First-principles data

| Compound | Symmetry | System | Functional | Remark | Static ε_r | experiment |
|---|---|---|---|---|---|---|
| Ra₂LaI₄Br₃ | No. 4 | - | r2SCAN+rVV10 | - | 10.0 | - |
| Al₃PAs₂ | No. 156 | - | GGA-PBEsol | - | 11.2 | - |
| ordered Ge₀.₅Sn₀.₅O₂ | No. 65 | - | GGA-PBE | doubtful | 14.6 | - |
| Al2TeO6 | P-31m | - | r²SCAN | - | 10.9 | - |
| rorisite (CaFCl) | No. 129 | +1.2% biaxial strain in the (100) plane | GGA-PBE | - | 12.9 | - |
| Janus SnSSe | P3m1 | at 3 GPa | PBE+D3(BJ) | doubtful | 20.5 | - |
| strontium thiocyanate (Sr(SCN)₂) | No. 15 | - | r²SCAN | - | 7.0 | - |
| zincblende scandium mononitride | - | - | GGA-PBEsol | - | 13.2 | ScN (Fm-3m): static permittivity = 29.5 (film, spectroscopic ellipsometry) |